Simulation summary

- YRh3C (space group #221), p-type carriers: HSE06 with spin–orbit coupling highest power factor over relaxation time (300 K) 4.3 ×10¹⁰ W/(m K² s), highest power factor over relaxation time (600 K) 12 ×10¹⁰ W/(m K² s), highest power factor over relaxation time (900 K) 20 ×10¹⁰ W/(m K² s)
- ThSe2 (space group #62): r2SCAN+rVV10 isochoric specific heat at 298 K 0.185 J/(g K)
- NaNbO3 (space group #62): HSE06 calculated least direct gap 3.42 eV, calculated band gap with spin-orbit coupling 3.39 eV; vs experimental value: NaNbO3 (Pbcm): smallest direct gap = 4.45 eV (295 K, spectroscopic ellipsometry), band gap = 3.4 eV (approximate typical value)
- C18H34Ge4S2 (space group #2): r2SCAN+rVV10 formation energy -0.07 eV per atom
- Ba2MoO5 (space group I4mm): r2SCAN energy above hull 96 meV/atom, cohesive energy 5.72 eV/atom, density 5.10 g/cm³
- Cs2Zr(IO3)6 (space group #148): r2SCAN bulk over shear modulus 1.24, longitudinal sound speed 3.22 km/s, transverse sound speed 2.00 km/s, mean sound speed 2.21 km/s, Debye temperature 252 K, minimum lattice thermal conductivity 0.59 W/(m K)
- Ag2Zn3Ga8 (space group #65): r2SCAN field gradient Vzz (Ag) 2.82 ×10²¹ V/m², field gradient's asymmetry (Ag) 0.83
- In4GaPAs4 (space group R3m), +1.5% biaxial strain in the (0001) plane: r2SCAN energy relative to the unstrained cell 4.738 meV/atom, mean in-plane stress, positive in tension 1.844 GPa
- CsBePuSe3 (space group #11): r2SCAN+rVV10 electron mass (along b) 8.0 m_e
- Ca2BN2H (space group #62): r2SCAN energy above hull 0.0 meV/atom, cohesive energy 4.92 eV/atom, density 2.39 g/cm³; vs experimental value: density = 2.365 g/cm³ (orthorhombic, calculated from X-ray cell)
- MgFePt2 (space group #123), +1% biaxial strain in (001), no Poisson relaxation: PBEsol density of states within about 0.2 eV of the Fermi level 0.531 states/eV per atom, mean Fermi velocity 4.936 10⁵ m/s, spin polarisation near the Fermi level -47.89 %, largest spin moment on one atom 3.016 μB, energy relative to the unstrained cell 3.325 meV/atom, mean in-plane stress, positive in tension 3.712 GPa
- Co3RuIr4 (space group #123): r2SCAN site moments (Ru) -0.21 μB